crystal  symmetry  system  method  remark  result  expt.
CaO₃Zr  Pbam, no. 55  -  r²SCAN  -  conduction-band density-of-states effective mass 0.90 m0; electron effective density of states (Nc) at 300 K 2.1e+19 cm⁻³; CB1–CB2 separation 0.15 eV; m_h 2.6 m0; hole density-of-states effective mass 3.8 m0; VB effective density of states at 300 K 1.8e+20 cm⁻³  -
LaOCl(001) [P4/nmm] on a GeTe(112̄0) [R3m] substrate  -  -  r2SCAN+rVV10 with HSE06 band edges  -  hole barrier from LaOCl into GeTe -3.30 eV; electron barrier from GeTe into LaOCl 1.59 eV  -
wurtzite GaN  P6₃mc, no. 186  complex formed by a P substitutional on N and an interstitial Be atom  HSE  the host may rearrange around P_N–Be_i(0)  metastable (1+/0) charge transition level above the VBM 2.92 eV; metastable (1+/0) charge transition level below the CBM 0.28 eV  -
Cl₆NaPuRb  P3̄1c, no. 163  -  r2SCAN+rVV10  -  magnetic moment at the Pu site 3.85 μB  -
PtSbSr  P6̄m2, no. 187  neutral interstitial H atom, periodic cell with 24 atoms  HSE  -  N(E) within ~0.4 eV of E_F 0.385 states/eV per atom  -
C16H14CaN2O4  C2/c  (110) surface, ending in half a plane of H over H  r2SCAN+rVV10  -  average surface stress (f_xx + f_yy)/2 (positive in tension) 0.1 N/m  -
AlBiClS₄Sb  Cm, no. 8  -  HSE06+D3(BJ)  -  lowest q = 0 optical phonon frequency ν_opt (minus sign if imaginary) 53.85 cm⁻¹  -
AsLi₂S₄Tl  I4̄2m, no. 121  -  HSE  -  theoretical band gap 2.25 eV  -
PrRu2Ge2  I4/mmm  -  r²SCAN  -  Tc for a Coulomb pseudopotential of 0.10 with 4f moments neglected 0.00 K; Tc for a Coulomb pseudopotential of 0.16 with 4f moments neglected 0.00 K  -
GdY2PtAu2In3  Amm2  -  r²SCAN  -  avg. Bader vol. (Gd) 18.0 Å3; avg. Bader vol. (Y) 15.9 Å3; avg. Bader vol. (Pt) 25.9 Å3; avg. Bader vol. (Au) 29.9 Å3; avg. Bader vol. (In) 22.5 Å3  -
CaCuFS  P4/nmm, no. 129  -  r²SCAN  -  K_0 83 GPa  -
amorphous Se-Ge-Sb-As (26 at.% Ge, 13 at.% Sb and 5 at.% As, balance Se)  -  -  r2SCAN+rVV10  a learned potential made the glass; this method failed its lab check; its conductivities tend to be low  k_AF (T = 100 K) 0.142 W/mK; k_AF (T = 150 K) 0.151 W/mK; k_AF (T = 200 K) 0.154 W/mK; k_AF (T = 250 K) 0.156 W/mK; k_AF (T = 400 K) 0.158 W/mK; k_AF (T = 500 K) 0.159 W/mK  -
C₁₀H₈F₃NO  P1̄, no. 2  -  r2SCAN+rVV10  -  elastic modulus c45 -1.8 GPa; elastic modulus c46 -0.4 GPa; elastic modulus c56 0.4 GPa  -
CuGd₃S₇Si  P6₃, no. 173  -  r²SCAN  -  specific heat capacity at constant volume c_V (T = 298 K) 0.340 J g⁻¹ K⁻¹  -
Mn₃Rb₂Se₄  Ibam, no. 72  -  r2SCAN+rVV10  -  Pugh's ratio B/G 1.76; compressional wave velocity 3.33 km s⁻¹; transverse wave speed c_T 1.89 km s⁻¹; average sound speed v_avg 2.11 km s⁻¹; Debye temperature 209 K; amorphous limit of the lattice thermal conductivity 0.44 W/mK  -
BaNa₂O₆Si₂  P2₁, no. 4  -  r²SCAN  signs depend on the cell's orientation  electro-optic tensor element r32 0.53 pm/V; electro-optic tensor element r12 -0.43 pm/V; electro-optic tensor element r52 0.29 pm/V; electro-optic tensor element r61 -0.28 pm/V; electro-optic tensor element r43 0.20 pm/V; electro-optic tensor element r22 0.20 pm/V  -
FeIr₆W  P4/mmm, no. 123  -  r²SCAN  -  electronic density of states N(E_F) with SO coupling 0.65 per eV per atom; cohesive energy with SOC 6.58 eV/atom  -
Au3In4  C2/m  -  r²SCAN  -  dip position in the reflection spectrum 610 nm; reflectance R(λ_dip) 70 %  -
H₃KO₆Se₂  P2₁/c, no. 14  -  HSE  -  theoretical min. direct gap 6.00 eV; theoretical energy gap including spin-orbit interaction 5.94 eV  H3KO6Se2 (Pbcn): optical gap = 4.9 eV (single crystal, 298 K, approximate value, optical absorption edge)
Cs2HgPdCl6  I4/mmm  -  r2SCAN+rVV10  -  volume 28.9 Å³ per atom  volume = 30.03 Å³/atom (diffraction)
Hf₂S₂Se₄V  P3̄m1, no. 164  -0.8% [0001] uniaxial strain  r2SCAN+D3(BJ)  -  N(E) within ~0.2 eV of E_F 0.244 states/eV per atom; spin polarization ratio near the Fermi energy 76.82 %; largest on-site spin moment 1.432 μB; total energy per atom referenced to zero strain 0.183 meV per atom; σ (uniaxial, tension positive) -0.291 GPa  -
Cs₃I₆Rh  C2/m, no. 12  -  r2SCAN+rVV10  -  EFG V_zz (Rh) 2.05 ×10²¹ V/m²; asymmetry parameter of the electric field gradient at Rh 0.22  -
FeHoO₃ perovskite  -  -  HSE  4f levels left out  theoretical band gap 3.65 eV  band gap = 2.07 eV (orthorhombic GdFeO3-type perovskite, powder, 300 K, UV-Vis-NIR absorption)
Cl₆InLi₂Rb  R3̄, no. 148  -  r2SCAN with spin–orbit coupling  -  valence-band spin splitting 0.00 meV; spin-splitting parameter α of the valence band 0.00 eV Å; conduction-band spin splitting 0.00 meV; conduction-band spin-splitting coefficient α 0.00 eV Å  -